Computed values

DFT (PBE) gives cubic Fe4HfSc [F-43m, #216] a density of 8.74 g cm⁻³, a signed distance to the hull of all other phases (positive above) of -5 meV per atom, an E_coh per atom of 5.35 eV/atom and a DOS at EF of 0.64 per eV per atom. r2SCAN meta-GGA predicts that cubic ReTa [Fd-3m, #227] has a magnetic moment of 0.0 μB/atom. r2SCAN+rVV10 gives rhombohedral CuSbI [R-3m, #166] a computed band gap of 1.1 eV. DFT-LDA predicts that CoAs [P63/mmc] has an enthalpy of formation of -0.3 eV/atom. Experimentally, CoAs (Pnma) has a formation enthalpy of -56.9 kJ/mol. r2SCAN meta-GGA predicts that monoclinic yttrium pentaphosphate (YP5O14) [C2/c, #15] has an enthalpy of formation of -2.5 eV/atom. DFT (PBEsol) predicts that antiperovskite SnSc3C has an Allen–Dynes logarithmic average frequency of 28.6 meV and a λep⟨(ħω)²⟩ of 208 meV². r2SCAN+rVV10 gives Zr3CdC [Cmcm] an enthalpy of formation of -0.5 eV/atom. DFT (PBE) predicts that Th3P4-type La3S4 (NSP calculation) has an enthalpy of formation of -2.2 eV/atom. Experimentally, La3S4 (I-43d) has a formation enthalpy of -401 kcal/mol (298 K). r2SCAN+rVV10 predicts that monoclinic InAuCl6 [C2, #5] (NSP calculation) has a mean atomic volume of 26 Å^3/atom. r2SCAN+rVV10 predicts that monoclinic silver(I) carbonate has a mean atomic volume of 12 Å^3/atom. In the lab, it shows a volume of 12.57 Å³/atom (diffraction). r2SCAN meta-GGA gives orthorhombic NpUSe5 [Pmmn, #59] a density of 8.79 g cm⁻³, an E_coh per atom of 4.62 eV/atom and a DOS at EF of 0.38 per eV per atom. HSE06@PBE predicts that NiAs-type BaO [P63/mmc] (-2.4% uniaxial strain along [1-100], other dimensions held) has a computed Eg (direct) of 3.936 eV. In the lab, unstrained BaO (NaCl type, Fm-3m) shows a smallest direct gap of 3.98 eV (single crystal, 2 K, direct gap at X point). a relaxation time of 10 fs in r2SCAN with spin-orbit coupling predicts that Cu2ZnSiTe4 [I-4] (temperature: 600, doping: 20) has a (S²σ)_max for electron doping (CRTA, τ = 10 fs, T = 600 K) of 16.2 μW/(cm K²) and a maximum p-type power factor at 600 K (τ = 10 fs) of 18.1 μW/(cm K²). PBEsol with the coupling to phonons predicts that NaCa3N [P63/mmc] has a γ of 7.28 mJ/(mol K²). G0W0 with the Bethe-Salpeter equation (from r2SCAN) gives rhombohedral ordered Cs0.5Rb0.5Br [R-3m, #166] a computed optical energy gap from BSE on top of G0W0 of 6.41 eV, an energy of the lowest-lying direct excitonic state at the G₀W₀+BSE level of 6.41 eV and a computed binding energy of the exciton associated with the optical gap of 0.88 eV. r2SCAN meta-GGA gives tetragonal Ga2TeS2 [I4_1md, #109] a magnetic moment of 0.0 μB/atom. r2SCAN meta-GGA gives cubic InHo2Li [Fm-3m, #225] (remark: 4f moments left out) a magnetic moment of 0.1 μB/atom. r2SCAN+rVV10 gives tetragonal Pb5Tl2F12 [I4/mmm, #139] a magnetic moment of 0.0 μB/atom. SevenNet-0 (machine-learned potential) predicts that trigonal GaBP2 [P3m1, #156] (-1% biaxial strain parallel to (0001)) has a softest optical mode frequency at q = 0 (negative if unstable) of 145.2 1/cm. DFT (PBE) gives Li2PtH4 [I4/mmm] a density of 5.298 g cm⁻³, a ⟨dNN⟩ of 1.817 Å, a length of lattice vector a of 4.798 Å, a lattice parameter c of 5.801 Å and a mean nearest-neighbour (NN) distance of lithium for a coordination number of 8 of 2.232 Å. DFT (PBEsol) predicts that CoNiGeSi [P4mm] (remark: without LO-TO splitting) has a highest phonon wavenumber at q = 0 (without LO–TO splitting) of 374 1/cm. DFT-LDA gives a two-dimensional (2D) nanosheet of manganese disulfide (MnS2) (remark: not the ground state) a D(E) averaged from about 0.2 eV below to about 0.2 eV above EF of 0.464 states/eV per atom, a spin polarization near the Fermi level of -28.07 % and a maximum local spin moment of 2.627 Bohr magnetons. DFT-LDA predicts that cubic cesium hexaiodotellurate (Cs2TeI6) [Fm-3m, #225] (at 2 GPa) has a mean atomic volume of 38 Å^3/atom. HSEsol predicts that monoclinic silver diphosphide (AgP2) [P2_1/c, #14] has an enthalpy of formation of -0.1 eV/atom. When AgP2 (P21/c) is measured, the formation enthalpy is -44.8 kJ/mol (298 K, relative to white phosphorus). VASP (PBEsol with hybrid band edges) predicts that diamond (C), doped with 10^18.25 cm⁻³ B, grown at 1700 °C has a log10 of the free hole concentration p in cm⁻³ of 15.87, a log₁₀ solid solubility (cm⁻³) of 19.76 and a supersaturation Δμ of -1.05 eV. EAM (force field) predicts that rhombohedral Ni2PdCo2 [R-3m, #166] has a mean atomic volume of 12 Å^3/atom. r2SCAN+U gives orthorhombic lithium manganese arsenate (LiMnAsO4) [Pnma, #62] a computed band gap of 2.7 eV. r2SCAN+rVV10 gives Cs3Sn2Cl7 [Fmm2] a density of 3.43 g cm⁻³, a signed distance to the hull of all other phases (positive above) of 25 meV per atom and an E_coh per atom of 3.34 eV/atom. r2SCAN+D4 predicts that tetragonal mercury(I) bromide (HgBr) [I4/mmm, #139] has an enthalpy of formation of -0.5 eV/atom. In the lab, it shows a formation enthalpy of -48.7 kcal/mol for Hg2Br2 (298 K). r2SCAN meta-GGA predicts that monoclinic BPN2 [P2_1, #4] has a magnetic moment of 0.0 μB/atom. r2SCAN with spin-orbit coupling gives Pb3InSe3Cl [R3m] a single-axis share of the spin texture at the conduction band minimum in r²SCAN of 50 %, a CBM spin splitting (r2SCAN) of 225 meV, a r2SCAN share of the spin texture along one axis near the VBM of 50 %, a VB-edge spin splitting Δv from r2SCAN of 83 meV and an αR (CBM, r2SCAN) of 3.10 eV Å. r2SCAN meta-GGA gives Th3ZrO8 [I-42m] an enthalpy of formation of -4.0 eV/atom.